Calculated properties

Ca2Ag3SbO6 in C2/m; hybrid DFT (HSE06); volume per atom 15.6 Å³ per atom
Mo12Co3Ir in No. 202; DFT (r2SCAN); net spin moment 0.43 μB per atom
NaNiP3O9 in R3; r2SCAN+U; magnetic polarization J 0.12 T
SrVSiO5 in No. 15; r2SCAN+U; calculated band-gap energy 0.88 eV
ZrSe3(001) [P2_1/m] contacted by Hf(0001) [P6_3/mmc]; r2SCAN+rVV10 with HSE06 band edges (remark: this method failed a lab check: a barrier's change between two metals on one substrate); ΦBn 0.01 eV; ΦBp 0.94 eV
LiBaPt2Sn2 in P-3m1; DFT (r2SCAN); calculated band-gap energy 0.00 eV
FeNi5 in No. 12; DFT (r2SCAN); bulk modulus K 211 GPa
MoSi2 (100) in No. 62, top layer Si, then Si and 2 Mo; DFT (r2SCAN); work function 5.01 eV; vs expt.: MoSi2 (I4/mmm): work function = 4.73 eV
C8H10 in No. 14, pressurized to 2 GPa; HSE06+D3; length of lattice vector a 5.245 Å; b 13.79 Å; cell parameter along the c axis 8.481 Å; ρ_calc 1.285 g/cc; nearest-neighbor distance averaged over all atoms 1.102 Å; smallest first-neighbour distance of hydrogen 1.079 Å; vs expt.: C8H10 (P21/c): a = 5.614, b = 14.97 Å (160 K, X-ray diffraction, on the paper's own axes)
Co2Pt7 in No. 69; DFT (r2SCAN); size of the spin moment per cobalt atom with spin-orbit interaction included 2.28 μB; size of the spin moment per platinum atom with spin-orbit interaction included 0.24 μB; net spin moment μS from a spin-orbit calculation 5.99 μB per formula unit
Sr4Sn3VO12 in No. 69; r2SCAN+U shifted to the HSE06 gap; index of refraction for a-polarized light (589 nm) 1.97; refractive index along the b axis at 589 nm 2.00; refractive index along the c axis at 589 nm 1.99
Ba4PtP in C2/c, (001) surface, 12.7 Å film; vdW-DF3-opt2 (remark: doubtful: it includes the strain energy of another functional's geometry); surface energy γ 0.36 J m⁻²
ZrMo5 in No. 65; DFT (LDA); electronic DOS in a window of about ±0.2 eV centered on the Fermi energy 0.508 states/eV per atom
quadruple perovskite SrCu3Fe4O12 (110) in No. 204, top layer 2 O, then O; DFT (r2SCAN); work function 5.53 eV
Cu3NbSeS3 in R3m; r2SCAN + SOC; undoped Seebeck coefficient at 900 K in the density-of-states scattering model 216 μV/K
MgIn2GeO6 in No. 146; DFT (r2SCAN); electron band mass 0.27 m₀